BaAs<sub>3</sub>F<sub>15</sub> (space group P2<sub>1</sub>2<sub>1</sub>2<sub>1</sub>, No. 19)
functional: DFT-r2SCAN
mean Bader charge (Ba): 1.82 e
mean Bader charge (As): 2.88 e
mean Bader charge (F): -0.70 e

chromia (space group P6<sub>3</sub>22, No. 182)
functional: r2SCAN+U
shear modulus: 121 GPa
Young's modulus: 309 GPa
experiment: Cr2O3 (R-3c): Young's modulus 314 GPa (experimental value quoted through Pina et al.); Cr2O3 (eskolaite, R-3c): shear modulus 123.2 GPa (single crystal, 298 K, isotropic average)